DFT results

Task: estimate the r2SCAN+rVV10 result for LiCuCO3 (Cmcm).
Answer: theoretical Kane parameter Ep for the transition across the lowest direct bandgap 0.00 eV

Task: estimate the HSE06 result for BiSeCl (bismuth selenochloride) (C2/m).
Answer: theoretical minimum direct energy gap 2.26 eV

Q: What does PBE give for PdHo2BaO5 (P4/mbm)?
A: The crystallographic density Dx is 8.63 g/cm^3 and the E_hull (compound itself excluded from the hull) is 19 meV per atom.

Task: estimate the the learned potential PET-MAD, at its own relaxed structure and not DFT's result for PdCuAuCd (P4/nmm).
Answer: mean atomic volume of the MLFF-optimized structure 15.99 Å3/atom, formation energy from a machine learning potential at its own optimized geometries -0.196 eV per atom and energy relative to competing phases from a machine-learning potential at its own optimized geometries 64 meV per atom

Task: estimate the PBE result for CsI (cesium iodide) (I4/mmm).
Answer: theoretical band-gap energy 3.84 eV
In experiments on CsI (Pm-3m), the band gap is 6.2 eV.

Task: estimate the r2SCAN+rVV10 result for AlAsO3 (aluminum arsenite) (R-3).
Answer: magnetization M 0.00 Bohr magnetons per atom

Task: estimate the r2SCAN result for SnPa2H4 (I4/mcm).
Answer: atomic volume 12.9 Å3/atom

Task: estimate the r2SCAN result for PaSmO4 (I41/amd).
Answer: formation enthalpy -3.99 eV per atom

Q: What does HSE06 give for Ti2Al3LiO9 (P3)?
A: The theoretical band-gap energy is 4.98 eV.

Task: estimate the r2SCAN+D4 result for TiGeTe6 (C2/m).
Answer: crystallographic density Dx 6.10 g/cm^3 and E_hull (compound itself excluded from the hull) -11 meV per atom
Experiment gives TiGeTe6 (monoclinic) a density of 6.39 g/cm³ (single crystal, 113 K, X-ray density).

Q: What does LDA give for fcc lithium?
A: The electronic density of states near the Fermi level (within about 0.2 eV) is 0.505 states/eV per atom, the avg. Fermi velocity vF is 7.810 10⁵ m/s, the polarization-averaged intraband plasma energy is 6.582 eV and the ⟨ρλ⟩ (orientational average) is 9.416 10⁻¹⁶ Ω m².
Experiment gives Li (Im-3m) a plasma energy of 6.4 eV (Drude fit to optical data).

Task: estimate the rSCAN result for AlGaN2 (P3m1).
Answer: theoretical lowest direct band-gap energy E_dir 3.409 eV

Task: estimate the HSE06@PBE result for a ZnMgO2(10-10) slab (R-3m) (thickness t = 4.3 Å).
Answer: theoretical lowest direct band-gap energy E_dir 2.519 eV
Measurements on ZnMgO2 (alloy, P63mc) find a band gap of 4.5 eV (film).

Q: What does r2SCAN+rVV10 give for SrPo (Fm-3m)?
A: The atomic volume is 39.5 Å3/atom.
In experiments on it, the volume is 39.23 Å³/atom (diffraction).

Q: What does a learned potential, quasi-harmonic to first order, on a structure that the potential relaxed and DFT didn't give for BiHg6Pd2Pr (I4/mmm)?
A: The direction-averaged linear CTE at 300 K (MLIP) is 16.9 ppm/°C, the average Grüneisen parameter at 300 K from a machine-learning potential is 2.18, the MLIP-predicted isochoric thermal pressure coefficient at 300 K is 3.87 MPa/K, the lattice thermal expansion coefficient (1/a)(da/dT) at 300 K with an ML potential is 10.2 ppm/°C, the linear thermal expansion coefficient along the b axis at 300 K from a machine-learned potential is 10.2 ppm/°C and the MLIP-predicted c-axis CTE at 300 K is 30.4 ppm/°C.

Q: What does r2SCAN+rVV10 give for Ba2PdUO6 (C2/m)?
A: The bulk modulus K is 97 GPa.

Q: What does r2SCAN give for LaCoBeSi2 (I-4m2)?
A: The bulk modulus K is 111 GPa.

Task: estimate the PBEsol result for NaYS2 (R-3m).
Answer: G_VRH 31.86 GPa, VRH Young's modulus 78.56 GPa, C11 111.5 GPa, C12 29.33 GPa and C13 25.53 GPa

Task: estimate the PBEsol+D3(BJ) result for hcp Zn (P63/mmc) (+1.2% biaxial strain in the (0001) plane) (remark: doubtful: the average over energy may be far from the value at the Fermi level itself, and can even change the other way).
Answer: electronic density of states near the Fermi level (within about 0.2 eV) 0.197 states/eV per atom

Q: What does HSE06 give for gamma-MnO2 (C2/m)?
A: The largest atomic magnetic moment is 2.58 μB, the saturation magnetization is 0.41 T and the min(E_non-FM) − EFM is -28 meV per magnetic atom.
Measurements on MnO2 (P42/mnm) find an ordered moment of 2.34 μB (for Mn).

Task: estimate the r2SCAN result for a PaON(102) slab (P4/nmm).
Answer: surface ionization energy 5.65 eV

Q: What does SevenNet-l3i5 (machine-learned potential) give for HfTa2C3 (I4/mmm)?
A: The G_VRH is 163.4 GPa, the VRH Young's modulus is 411.8 GPa, the C11 is 495.3 GPa, the C12 is 240.2 GPa, the C13 is 123.9 GPa and the C33 is 608.6 GPa.

Q: What does r2SCAN give for InRuLi2 (F-43m)?
A: The ω_max(Γ) without LO-TO splitting is 386 cm^-1, the min. optical phonon freq. is 171 cm^-1 and the root-mean-square vibrational frequency is 258 cm^-1.

Task: estimate the RPBE result for a Ga3Ni2Eu(100) slab (Cmcm).
Answer: adsorption energy of atomic carbon at the GGA-RPBE level 2.52 eV, adsorption energy of atomic oxygen at the GGA-RPBE level -1.28 eV and RPBE adsorption energy difference E_ads(C) − E_ads(O) 3.81 eV